crystal & symmetry & experiment & theory & isobaric heat capacity Cp at 300 K from r2SCAN with a Hubbard U correction [J/(mol K)] \\
\hline
Ni$_{2}$GeO$_{4}$ & Fd$\bar{3}$m & - & r²SCAN+U+rVV10, quasi-harmonic to first order, at constant pressure, with the electrons' part, if any & 130.2 \\
Li5V3O8 & C2/m & - & r²SCAN+U, quasi-harmonic to first order, at constant pressure, with the electrons' part, if any & 306 \\
inverse spinel Fe$_{2}$NiO$_{4}$ & Imma & Fe2NiO4 (Fd-3m): heat capacity 146 J/(mol K) (298 K) & r²SCAN+U, quasi-harmonic to first order, at constant pressure, with the electrons' part, if any & 135.1 \\
perovskite YTiO3 & Pnma & - & r²SCAN+U, quasi-harmonic to first order, at constant pressure, with the electrons' part, if any & 101.0 \\
Mo$_{2}$O$_{3}$ & R$\bar{3}$c & - & r²SCAN+U, quasi-harmonic to first order, at constant pressure, with the electrons' part, if any & 96.0 \\
CrLi$_{3}$F$_{6}$ & R3 & - & r²SCAN+U, quasi-harmonic to first order, at constant pressure, with the electrons' part, if any & 210 \\
ilmenite BiNaO$_{3}$ & - & - & r²SCAN+U, quasi-harmonic to first order, at constant pressure, with the electrons' part, if any & 103.5 \\
ReMo$_{3}$O$_{12}$ & P1 & - & r²SCAN+U, quasi-harmonic to first order, at constant pressure, with the electrons' part, if any & 298 \\
α-MnSe & Fm$\bar{3}$m & heat capacity 51 J/(mol K) (298.15 K, evaluated compilation) & r²SCAN+U, quasi-harmonic to first order, at constant pressure, with the electrons' part, if any & 49.6 \\
Cu$_{2}$Ac$_{2}$O$_{5}$ & Pbam & - & r²SCAN+U, quasi-harmonic to first order, at constant pressure, with the electrons' part, if any & 196.2 \\
Mn$_{2}$CoO$_{4}$ & I4$_{1}$/amd & - & r²SCAN+U, quasi-harmonic to first order, at constant pressure, with the electrons' part, if any & 135.1 \\
NaO$_{3}$ & Imm2 & - & r²SCAN+U, quasi-harmonic to first order, at constant pressure, with the electrons' part, if any & 81.6 \\
TaTiO$_{4}$ & I4$_{1}$md & - & r²SCAN+U, quasi-harmonic to first order, at constant pressure, with the electrons' part, if any & 114.0 \\
2H-AlCuO$_{2}$ & - & - & r²SCAN+U, quasi-harmonic to first order, at constant pressure, with the electrons' part, if any & 71.2 \\
Cr$_{2}$Mn$_{3}$Ge$_{3}$O$_{12}$ garnet & - & - & r²SCAN+U, quasi-harmonic to first order, at constant pressure, with the electrons' part, if any & 378 \\
Mn$_{3}$K$_{2}$Br$_{8}$ & R$\bar{3}$m & - & r²SCAN+U+rVV10, quasi-harmonic to first order, at constant pressure, with the electrons' part, if any & 322 \\
Sr10Fe10O29 & Pmmm & - & r²SCAN+U, quasi-harmonic to first order, at constant pressure, with the electrons' part, if any & 1063 \\
Sc$_{2}$MnO$_{4}$ & Fd$\bar{3}$m & - & r²SCAN+U, quasi-harmonic to first order, at constant pressure, with the electrons' part, if any & 137.2 \\
spinel Fe$_{2}$MnO$_{4}$ & - & heat capacity 149.22 J/(mol K) (298 K) & r²SCAN+U+rVV10, quasi-harmonic to first order, at constant pressure, with the electrons' part, if any & 137.9 \\
Mo2Si2O7 & C2/m & - & r²SCAN+U, quasi-harmonic to first order, at constant pressure, with the electrons' part, if any & 184 \\
ilmenite-type MnNiO$_{3}$ & - & - & r²SCAN+U, quasi-harmonic to first order, at constant pressure, with the electrons' part, if any & 90.5 \\
CoLa$_{8}$BaSi$_{6}$O$_{26}$ & P3 & - & r²SCAN+U, quasi-harmonic to first order, at constant pressure, with the electrons' part, if any & 781 \\
MnCo$_{2}$NiAg$_{4}$O$_{8}$ & P2/m & - & r²SCAN+U, quasi-harmonic to first order, at constant pressure, with the electrons' part, if any & 310 \\
Ni$_{2}$SbAsO$_{6}$ & P$\bar{1}$ & - & r²SCAN+U+rVV10, quasi-harmonic to first order, at constant pressure, with the electrons' part, if any & 194 \\
Mn$_{13}$Li$_{11}$O$_{32}$ & C2/m & - & r²SCAN+U, quasi-harmonic to first order, at constant pressure, with the electrons' part, if any & 1002 \\
MoBaO$_{3}$ & P4/mmm & MoBaO3 (cubic perovskite, Pm-3m): heat capacity 103.4 J/(mol K) (powder, 298 K, thermal-relaxation calorimetry) & r²SCAN+U, quasi-harmonic to first order, at constant pressure, with the electrons' part, if any & 103.5 \\
TiMn$_{2}$O$_{6}$ & P$\bar{3}$1m & - & r²SCAN+U, quasi-harmonic to first order, at constant pressure, with the electrons' part, if any & 161.1 \\
CaMn4O5 & I4/m & - & r²SCAN+U, quasi-harmonic to first order, at constant pressure, with the electrons' part, if any & 218 \\
BaCu3O4 & Cmmm & - & r²SCAN+U, quasi-harmonic to first order, at constant pressure, with the electrons' part, if any & 166.4 \\
PbMn2O6 & P-31m & - & r²SCAN+U, quasi-harmonic to first order, at constant pressure, with the electrons' part, if any & 164.7 \\
Ni2TiO4 & Fd-3m & - & r²SCAN+U, quasi-harmonic to first order, at constant pressure, with the electrons' part, if any & 134.4 \\
FeCrTeO6 & P42nm & - & r²SCAN+U, quasi-harmonic to first order, at constant pressure, with the electrons' part, if any & 162.0 \\